DFT results

1. scheelite-type BaWO4 (I41/a): r2SCANh magnetic moment 0.00 μB per atom
2. BeOs₃Y₂ (R-3m): GGA-PBEsol magnetic moment 0.00 μB per atom
3. CrVTeBr3 (Pm): r2SCAN+U+rVV10 (remark: the magnetic order is undecided) largest atomic magnetic moment 3.25 μB, spontaneous magnetization 0.44 T, energy change from FM to the most stable non-FM ordering 0.9 meV per magnetic atom
4. fluorite-type platinum dialuminide (Fm-3m): GGA-PBEsol (remark: without LO-TO splitting) highest-frequency Γ mode without LO–TO splitting 298 cm⁻¹
5. Fe₃O₆B (P6₃/m): HSE heat of formation -1.93 eV per atom
6. Ti₂PbCaO₆ (Pm): r2SCAN+rVV10 magnetic moment 0.00 μB per atom
7. zincblende zinc monoselenide, uniaxially strained by -0.8% along [001]: GGA-PBE atomic volume 24.2 Å^3/atom; vs measured: unstrained ZnSe (F-43m): volume = 22.76 Å³/atom (diffraction)
8. HgAgSBr (Pmma): r2SCAN+rVV10 crystallographic density D_x 6.70 g/cm3, E_coh per atom 2.47 eV per atom; vs measured: HgAgSBr (orthorhombic): density = 6.59 g/cm³ (X-ray density)
9. LaOCl (P4/nmm): GGA-PBEsol lowest optical-branch frequency at the BZ center (negative for an imaginary mode) 115.4 cm⁻¹, orientation-averaged phonon thermal conductivity at 300 K 5.279 W m⁻¹ K⁻¹, 300 K lattice thermal conductivity (LTC) transverse to the c axis 6.863 W m⁻¹ K⁻¹, lattice contribution to the c-axis thermal conductivity at 300 K 2.113 W m⁻¹ K⁻¹, isotropic average of the lattice thermal conductivity tensor at 300 K in the absence of isotopic disorder 5.332 W m⁻¹ K⁻¹
10. Pd₄Nb₅P₄ (I4/m): r²SCAN magnetic moment 0.00 μB per atom
11. BiSbSeTe₂, 2D sheet, bilayer, 0° twist, Te atop Se: SevenNet-l3i5+D3(BJ) (machine-learned potential) adhesion energy between the two layers 0.413 J/m^2
12. ordered Ge₀.₂₅Si₀.₇₅ (R3m): LDA atomic volume 20.1 Å^3/atom
13. ZrHfCSi (P4/mmm): GGA-PBE atomic volume 16.2 Å^3/atom
14. RuMoSi (Pnma): r²SCAN heat of formation -0.40 eV per atom
15. WSiC2 (P3m1), P3m1 order with 25% unlike pairs: PET-OMat-S (machine-learned potential) atomic volume 11.7 Å^3/atom
16. β-cobalt monoaluminide: GGA-PBEsol crystallographic density D_x 6.344 g/cm3, average nearest-neighbour interatomic distance 2.444 Å, cell parameter a 2.823 Å, average of the 8 shortest interatomic distances from the Co site 2.444 Å; vs measured: density = 6.04 g/cm³ (given as specific gravity), a = 2.862 Å (CsCl type)
17. Hf2TiC3 (P-3m1): GGA-PBEsol heat of formation -0.94 eV per atom
18. AlTi₃Ge (Pm-3m): GGA-PBE isotropic Poisson ratio (VRH) 0.325
19. tetragonal perovskite lead(II) titanate, pressure: 12 GPa: PET-MAD-S 1.6 (machine-learned potential) atomic volume 11.6 Å^3/atom; vs measured: PbTiO3 (P4mm) at ambient pressure: volume = 12.63 Å³/atom (diffraction)
20. ordered Sc₀.₇₅In₀.₂₅N (Cmmm): GGA-PBEsol harmonic average of the effective mass of holes over crystal directions 0.425 mₑ
21. lead chloroiodide (PbICl) (Pnma): r2SCAN+rVV10 atomic volume 30.1 Å^3/atom
22. ZnK₂Si₂O₆ (C222₁): a hybrid's calculation of manganese's light (HSE06 ΔSCF on r2SCAN+U's structure, scaled to measurement) luminescence energy of divalent manganese 2.30 eV
23. MnF3 (P21/c): r2SCAN+U crystallographic density D_x 3.58 g/cm3; vs measured: MnF3 (triclinic, distorted rhombohedral, P-1): density = 3.66 g/cm³ (powder, X-ray diffraction)
24. Tc₃B₄C (P-6m2): r²SCAN crystallographic density D_x 7.91 g/cm3, energy relative to the most stable decomposition products 25 meV atom⁻¹, E_coh per atom 6.75 eV per atom, DOS(E_F) 0.23 per eV per atom
25. ordered As₀.₅P₁.₅Ga₀.₅Al₀.₅ (Imm2): GGA-PBE atomic volume 22.3 Å^3/atom
26. Sn₂TeI₂ (R-3m): HSE06+D3 calculated smallest direct gap 1.13 eV, crystallographic density D_x 5.80 g/cm3, energy relative to the most stable decomposition products 21 meV atom⁻¹
27. VNbSi (P3m1): PET-OMAD-S (machine-learned potential) Hill-averaged shear modulus G_H 33.00 GPa, Hill-averaged Young's modulus 92.34 GPa, elastic stiffness c11 197.0 GPa, elastic stiffness c12 104.9 GPa, elastic stiffness c13 138.5 GPa, elastic stiffness c33 241.3 GPa
28. Au₂Sc (I4/mmm): r²SCAN basal-plane ρ_e-ph at 300 K 9.478 μΩ-cm, phonon-induced electrical resistivity in the c direction at 300 K 11.20 μΩ-cm, dimensionless electron–phonon coupling λ_el-ph 0.173, electron mean free path at 300 K 16.93 nm
29. sodium fluoride (NaF) (P4₂/mcm): r2SCAN+rVV10 magnetic moment 0.00 μB per atom
30. delafossite copper indium oxide, pressure: 6 GPa: GGA-PBEsol (V − V_0)/V_0 -4.255 %
31. Sc₂Ba₃O₅Cl₂ (I4/mmm): r²SCAN atomic volume 18.2 Å^3/atom
32. zincblende boron monophosphide, uniaxially strained by -0.5% along [110]: MS2 calculated minimum direct band gap 4.141 eV; vs measured: BP (F-43m): smallest direct gap = 4.25 eV (film, photo- and electroreflectance)